DFT results

Within HSEsol, Be2 C1 (Fm-3m) is found to have a computed band gap of 1.88 eV.
Ag2 Cr3 S8 Sb1 (R-3m) was studied in HSE06, where its computed band gap equals 0.39 eV.
Within GW (G0W0@HSE06), SnSi3 (R3m) (-1.6% biaxial strain in the (0001) plane) is found to have a computed band gap of 0.61 eV.
Within r2SCAN+rVV10, Ca1 Na3 Nb4 O12 (Pm) is found to have a computed band gap of 0.00 eV.
The (100) surface plane of Ba1 Ga3 Pt1 (I4mm) (13.4 Å film) was studied in HSE06, where its computed band gap equals 0.00 eV.
Within HSE06, half-Heusler ZrIrSb is found to have a computed band gap of 2.13 eV. In experiments on it, the optical gap is 1.9 eV (diffuse reflectance).
Within GW (G0W0@r2SCAN), ordered Mg0.4Cd0.6Se (I-4m2) is found to have a computed band gap of 2.69 eV.
Cu3 La8 O16 (P-1) was studied in r2SCAN, where its computed band gap equals 0.18 eV.
Al5 As4 B2 Bi3 (R3m) (on the lattice of B2Al5As4Sb3) was studied in r2SCAN, where its computed band gap equals 0.00 eV.
Al1 W2 (I4/mcm) was studied in SCAN+rVV10, where its computed band gap equals 0.00 eV.
In6AlAs7 (R3m) was studied in evGW@r2SCAN, where its computed band gap equals 0.66 eV.
marcasite CrSb2 was studied in r2SCAN, where its computed band gap equals 0.00 eV. Experimentally, it has a band gap of 0.14 eV (orthorhombic marcasite, electrical resistivity).
A random alloy of Sc0.625Y0.375VO4 (I41/amd) was studied in HSE06, where its computed band gap equals 4.26 eV.
Within HSE06, In2 Mg1 O4 (Cm) is found to have a computed band gap of 2.91 eV.
Within HSE06, Ba2 O5 Sc2 (P4/mbm) is found to have a computed band gap of 4.00 eV.
NaCu3O2 (Ibam) was studied in HSE06, where its computed band gap equals 2.28 eV.